## Pt3CoGeSi3 (space group Pm), ε_biax = -2% in the (010) plane
vdW-DF-cx results
computed band gap: 0.00 eV

## ZnNa2Te2 (space group Ibam)
HSE06 results
computed band gap: 2.42 eV

## AlGaN2 (space group P3m1)
r²SCAN results
volume per atom: 10.9 Å^3/atom

## Ni3GeH (space group Pm-3m)
PBEsol+DMFT at 600 K with a fixed double counting, paramagnetic results
E_g (DMFT, paramagnetic): 0.0 eV
DMFT mass enhancement: 1.3
Sommerfeld constant per formula unit calculated within DMFT: 12.1 mJ/(mol K²)
largest instantaneous local magnetic moment along one axis from DMFT: 0.98 μB
largest long-lived local moment along one axis in paramagnetic DMFT: 0.1 μB

## ZnK2SiS4 (space group C2)
r²SCAN+rVV10 results
D_calc: 2.47 g/cm³
cohesive energy per atom: 3.77 eV/atom

## BiNa2K (space group Fm-3m)
HSEsol results
volume per atom: 29.7 Å^3/atom

## CdBa (space group Pm-3m)
PET-OMAD-S (machine-learned potential) results
volume per atom: 35.8 Å^3/atom

## w-AlN, +3% uniaxial strain parallel to [1-100]
PBEsol results
remark: without LO-TO splitting
ω_max(Γ): 707 cm⁻¹
lab value: AlN (F-43m): highest zone-centre phonon = 646 cm⁻¹ (film, infrared spectroscopic ellipsometry)

## ZnHgAsO4 (space group C2/m)
HSE06 results
computed E_g (direct): 4.28 eV

## YTlO2 (space group P6_3/mmc)
a calculation of effective masses (r²SCAN on HSE06's structure, without spin-orbit coupling) results
energy separation between the VBM and the opposite-spin valence band edge: 0.00 eV

## W3MoO12 (space group Pmm2), +3% uniaxial strain along [010]
HSE06 results
computed lowest direct bandgap: 1.403 eV

## FeCsS2 (space group I-42d)
r²SCAN results
volume per atom: 28.8 Å^3/atom
lab value: FeCsS2 (Immm): volume = 28.79 Å³/atom (diffraction)

## LiOH (space group P4/nmm)
optB86b-vdW results
D_calc: 1.49 g/cm³
energy relative to competing phases: -63 meV/atom
lab value: density = 1.46 g/cm³ (293 K)

## FeTa2B2 (space group P4/mbm)
PBE results
D_calc: 12.88 g/cm³
energy relative to competing phases: 18 meV/atom
cohesive energy per atom: 7.43 eV/atom
N(E_F): 0.39 per eV per atom

## SnTaTe4 (space group P2/m), free-standing 2D crystal, 2-layer stack
PBE+D3(BJ) results
energy of cleavage: 0.52 J/m²

## cubic double perovskite MoFeBa2O6
HSE06 results
remark: doubtful
maximum atom-resolved spin moment: 4.029 μB
lab value: ordered moment = 4.1 μB (for Fe, 10 K, neutron powder diffraction)

## AgAsP3Br (space group P2_1)
HSE06 results
computed band gap: 1.10 eV

## GaCoPt2 (space group P4/mmm)
r²SCAN results
compression modulus: 206 GPa

## HgCdTe2 (space group R3m), (11-20) face, 9.4 Å thick film
revTPSS results
remark: doubtful: it includes the strain energy of another functional's geometry
surface energy: 0.15 J/m²

## NiAgO2 (space group P2_1/c)
r²SCAN+U results
D_calc: 7.20 g/cm³
energy relative to competing phases: -28 meV/atom
N(E_F): 0.23 per eV per atom

## CsBr4Cl (space group Cmcm)
r²SCAN+rVV10 results
computed E_P at the smallest direct gap: 0.00 eV

## Zr4NiS8 (space group C2/m)
PBEsol+DMFT at 600 K with a fixed double counting results
magnetic-ion contribution to the states at the poorer edge of the DMFT gap (0 if there is no gap or a wide band sets it): 0.0 %

## Li3CoF5 (space group P3)
HSE06 results
ΔE_f: -2.86 eV/atom

## otavite (CdCO3) (space group R-3c)
r²SCAN results
hydrogenic donor ionization energy E_D: 161.93 meV
a_B* of a hydrogen-like donor: 5.0 Å
static dielectric constant for point-charge screening: 9.7